DFT results

1. Mg4(CN2)N2 (Pnma, no. 62): r2SCAN, averaged at 300 K, over all directions average hole effective mass 1.09 m_e
2. VRh2Ga (Fm-3m, no. 225): GGA-PBEsol (remark: without LO-TO splitting) highest-frequency Γ mode without LO–TO splitting 209 cm^-1
3. LiCuNpO4 (Imma): r2SCAN+U intraband plasma frequency 0.20 eV, root-mean-square Fermi velocity 0.95 ×10⁵ m/s, smallest principal plasma frequency 0.16 eV, largest principal plasma frequency 0.26 eV, resistivity × MFP along the best axis 823 ×10⁻¹⁶ Ω m², spin polarisation of the current 98 %
4. Ba2CePtO6 (Fm-3m, no. 225): r²SCAN calculated Eg (direct) 1.63 eV, calculated band gap with SOC 1.38 eV
5. alpha-Al2O3 (R-3c, no. 167): LDA formation energy -3.4 eV/atom; vs expt.: formation enthalpy -1669.8 kJ/mol (α, 298 K)
6. aluminum silicon boron oxide glass (Al0.5Si0.34B0.16O1.67): r2SCAN+rVV10 (remark: a learned potential made the glass) ρ 2.56 g/cm3
7. Nb7Mo (P4/mmm), (001) surface, ending in Nb over Mo: r²SCAN electron work function 3.7 eV
8. orthorhombic perovskite ScCrO3: r2SCAN+U shifted to the HSE06 gap n(0) 2.17, electronic contribution to the dielectric constant 4.70, refractive index n (λ = 589 nm) 2.22, birefringence Δn at long wavelengths 0.061, refractive-index anisotropy at 589 nm 0.064, Vd 32
9. HgMnF6 (R-3, no. 148): r2SCAN+U asymmetry parameter of the electric field gradient at Mn 0.00, electric field gradient Vzz at F 14.9 ×10²¹ V/m², asymmetry parameter of the electric field gradient at F 0.33
10. CaCO3 (P321, no. 150): r²SCAN main Raman peak position 1093 cm^-1, percentage of the total Raman spectral area in the strongest line 22, scattering efficiency of the most intense Raman band 21 ×10⁻⁹ per cm per sr, combined scattering efficiency of all Raman-active modes 96 ×10⁻⁹ per cm per sr, orientationally averaged clamped-ion permittivity 2.62; vs expt.: CaCO3 (calcite, R-3c): electronic permittivity 2.683 (in the basal plane, extrapolated from visible refractive index, refractive index dispersion)
11. In6Al2P5As3 (Cm, no. 8): PET-OMat-S (machine-learned potential) Debye temperature (elastic) 298.4 K
12. LaNb3O6 (P6322): HSE εs 13
13. Gd2Mo2O7 (I41/a, no. 88): r2SCAN+U elastic compliance sum S11 + S12 at 0 K 2.97 1/TPa, 0 K compliance matrix element S13 -1.25 1/TPa, 0 K compliance matrix element S33 4.30 1/TPa
14. hexagonal Laves phase YOs2: r²SCAN bulk modulus B 225 GPa
15. Fe5B2 (Cmmm, no. 65): GGA-PBEsol resistivity at 300 K with current parallel to a 15 μΩ cm, electrical resistivity along the b axis at 300 K 20 μΩ cm, ρc(300 K) 16 μΩ cm
16. TiNb3Co4Si4 (Pm, no. 6): MACE-MPA-0 (machine-learned potential) bulk modulus B 150 GPa
17. Ba6AsS4 (Cmcm, no. 63): r2SCAN+rVV10 electric field gradient Vzz at As -8.61 ×10²¹ V/m², asymmetry parameter of the electric field gradient at As 0.63, absolute value of eQV_zz/h at the arsenic nucleus 64.7 MHz, As NQR frequency ν_NQR (highest line) 34.4 MHz
18. TaMoN (P4/nmm, no. 129), uniaxial strain ε = +1% along [001]: r²SCAN average transverse strain -0.225 %
19. MgHg2CdTe4 (I-42m), electrons: r2SCAN+SOC (remark: The undoped crystal's own electrons and holes change the coefficient by 10 μV/K or more up to 10¹⁸ per cm³ at 900 K, and the second set's often at heavier doping and lower temperature too. Those values hang on the gap, and on giving electrons and holes the same relaxation time. r2SCAN usually makes a gap too narrow. HSE06 gives these bands a gap of 0.85 eV) thermopower S with 1e+18 carriers/cm³ at 900 K -257 μV K⁻¹, thermopower S with 1e+19 carriers/cm³ at 900 K -154 μV K⁻¹
20. MgSc5N6 (C2/m): r²SCAN elastic constant C44 132 GPa, elastic constant C55 132 GPa, elastic constant C66 138 GPa, elastic constant C15 10.4 GPa, elastic constant C25 -8.6 GPa, elastic constant C35 1.1 GPa
21. Sc5SiTe5 (C2/m, no. 12): HSE calculated band gap Eg 0.0 eV
22. TiGeO4 (I-4m2, no. 119): r²SCAN average volume per atom 11 Å^3/atom
23. cubic FeCo(110) on top of tetragonal Ba3In2O6(001): r2SCAN+rVV10 (remark: this method failed a lab check: work of separation) work of interfacial separation 1.43 J/m^2
24. SrAu2Ga2 (P4/nmm, no. 129), (112) surface, top layer AuGa, then Sr2Au2Ga2: r²SCAN electron work function 3.6 eV
25. In2TiBr2Cl4 (C2/m, no. 12): r2SCAN+U+rVV10 number of 3p electrons per chlorine atom in filled states 5.4, occupied Cl 3p band center relative to the valence band maximum -2.98 eV
26. YGeSbTe4 (Pnma, no. 62): r²SCAN average volume per atom 35 Å^3/atom
27. WAl3 (I4/mmm, no. 139): PET-OMat-S (machine-learned potential) min. optical phonon freq. at Γ (imag. as negative) 180.0 cm^-1
28. Pr2Re3Si5 (P4/mnc): r²SCAN shortest Re–Si distance 2.46 Å, shortest Pr–Si distance 2.91 Å
29. Ag5Si2Te7 (C2, no. 5): r2SCAN+rVV10 DOS at EF 0.45 per eV per atom
30. ordered Hg0.5Zn0.5Se (I-42d, no. 122), at T = 300 K: r2SCAN+rVV10 median phonon MFP for thermal transport 11 nm, median vg of heat-carrying phonons 1.6 km/s, median relaxation time of heat-carrying phonons 5.4 ps
31. C15 TmIr2: r²SCAN average volume per atom 17 Å^3/atom; vs expt.: volume 17.42 Å³/atom (diffraction)
32. Tl2AgI3 (R-3, no. 148): r2SCAN+rVV10 elastic constant C15 1.3 GPa